## calcium lanthanum nitride (CaLaN3) (Cm, no. 8), (010) facet
r2SCAN results
surface formation energy: 1.00 J/m^2

## Co2HfGe (Fm-3m)
r2SCAN results
ρ: 11.36 g/cc
cohesive energy of the solid: 5.36 eV atom⁻¹
DOS(E_F): 0.17 per eV per atom

## vanadium ruthenium boride (V7Ru6B8) (P6/m, no. 175)
r2SCAN results
interband ε_2 at 0.5 eV: 88
interband ε_2 at 0.75 eV: 47
interband ε_2 at 1 eV: 43
interband ε_2 at 1.25 eV: 47
interband ε_2 at 1.5 eV: 40
interband ε_2 at 2 eV: 34

## InS (R3m), on the lattice of InSe
DD-r²SCANH results
computed lowest direct band-gap energy E_dir: 1.722 eV
measured: unstrained InS (orthorhombic, Pnnm): smallest direct gap = 2.58 eV (single crystal, 10 K, optical absorption)